Simulation summary

Q: What does LDA give for CsAcO2 [P63/mmc, no. 194]?
A: The hole effective mass (harmonic mean over directions) is 1.812 m0, the arithmetic mean of the Voigt and Reuss shear moduli is 26.70 GPa, the VRH Young's modulus is 71.08 GPa, the elastic tensor component C11 is 144.9 GPa and the elastic tensor component C12 is 61.56 GPa.

Task: estimate the r²SCAN result for Ga3Al2P4Sb [Cm, no. 8].
Answer: hole effective mass (harmonic mean over directions) 0.295 m0

Task: estimate the AM05 result for Cd2BeSSe2 [P3m1, no. 156].
Answer: hole effective mass (harmonic mean over directions) 0.297 m0

Task: estimate the GGA-PBEsol result for In3GaAl2P4As2 [Cm].
Answer: hole effective mass (harmonic mean over directions) 0.166 m0, arithmetic mean of the Voigt and Reuss shear moduli 36.89 GPa, VRH Young's modulus 94.37 GPa, highest phonon frequency at q = 0 for the cell used in the calculation 412.8 cm^-1, Ga2AlP2As–In2AlP2As mixing energy (Cm endmembers as reference) -4.431 meV/atom and VRH Poisson's ratio 0.279

Q: What does r²SCAN give for Cd2CrAl3O8 [R-3m, no. 166] (keeping the Zn2CrAl3O8 lattice) (remark: doubtful)?
A: The hole effective mass (harmonic mean over directions) is 7.688 m0.

Q: What does MVS give for CsKCa2Bi2 [P4mm, no. 99] (remark: doubtful)?
A: The hole effective mass (harmonic mean over directions) is 2.581 m0.

Task: estimate the LDA result for HfZr2SSe5 [Cm, no. 8].
Answer: hole effective mass (harmonic mean over directions) 0.256 m0

Q: What does HSE give for Sr2Sc2O5 [P4/mmm, no. 123] (uniaxial strain ε = -1% along [100]) (remark: doubtful)?
A: The hole effective mass (harmonic mean over directions) is 1.122 m0.

Q: What does v2-sregTM give for Mn2SnS6 [C2/m, no. 12] (remark: doubtful: the gap is so narrow that the bands may be inverted)?
A: The hole effective mass (harmonic mean over directions) is 1.013 m0.

Q: What does LDA+U give for Mg6TiO8 [Fm-3m, no. 225]?
A: The hole effective mass (harmonic mean over directions) is 1.914 m0.

Task: estimate the SCAN+rVV10 result for ZrTiSe3S3 [Pm].
Answer: hole effective mass (harmonic mean over directions) 0.527 m0

Task: estimate the MS0 result for a sheet of ThNAt [P4/nmm] (2 layers).
Answer: hole effective mass (harmonic mean over directions) 0.369 m0

Task: estimate the LDA result for Mg6S4TeSe [P1, no. 1] (remark: doubtful).
Answer: hole effective mass (harmonic mean over directions) 0.620 m0

Q: What does r2SCAN+rVV10 give for Zn3Sn5O8 [P4mm, no. 99]?
A: The hole effective mass (harmonic mean over directions) is 1.549 m0.

Q: What does r²SCAN give for cubic CsPbBr3 [Pm-3m]?
A: The hole effective mass (harmonic mean over directions) is 0.175 m0, the arithmetic mean of the Voigt and Reuss shear moduli is 9.26 GPa, the VRH Young's modulus is 24.24 GPa, the elastic tensor component C11 is 49.71 GPa and the elastic tensor component C12 is 6.88 GPa.
Measurements on CsPbBr3 (Pnma) find a hole mass of 0.24 m_e (single crystal, angle-resolved photoelectron spectroscopy) and a Young's modulus of 15.8 GPa.

Q: What does GGA-PBEsol give for ordered MgS0.25Te0.75 [P3m1, no. 156]?
A: The hole effective mass (harmonic mean over directions) is 0.509 m0.

Task: estimate the r²SCAN result for Bi2TeO6 [Ccce, no. 68].
Answer: hole effective mass (harmonic mean over directions) 1.808 m0

Q: What does r2SCAN+D3(BJ) give for Ga4Se3S [P63mc] (-1.2% uniaxial strain along [1-100])?
A: The hole effective mass (harmonic mean over directions) is 0.363 m0, the energy relative to the unstrained structure is 1.129 meV/atom and the stress along the uniaxial loading direction (positive for tension) is -1.212 GPa.

Task: estimate the r²SCAN result for LaHgAsO [P4/nmm, no. 129].
Answer: hole effective mass (harmonic mean over directions) 0.301 m0

Q: What does rev-vdW-DF2 give for H2Ca2O3 [P-3m1] (-0.8% uniaxial strain along [11-20]) (remark: doubtful)?
A: The hole effective mass (harmonic mean over directions) is 1.521 m0.

Q: What does MS-PBEl give for CsAgCdSe2 [I-4m2] (remark: doubtful)?
A: The hole effective mass (harmonic mean over directions) is 0.624 m0.

Task: estimate the r²SCAN result for C2H8MnN2O4Te2 [P21/c, no. 14] (P = 8 GPa).
Answer: hole effective mass (harmonic mean over directions) 0.720 m0 and largest local spin magnetic moment μ_spin 4.230 μ_B

Q: What does r²SCAN give for Mg2Cd4S3Se3 [Cm, no. 8] (remark: doubtful)?
A: The hole effective mass (harmonic mean over directions) is 0.613 m0.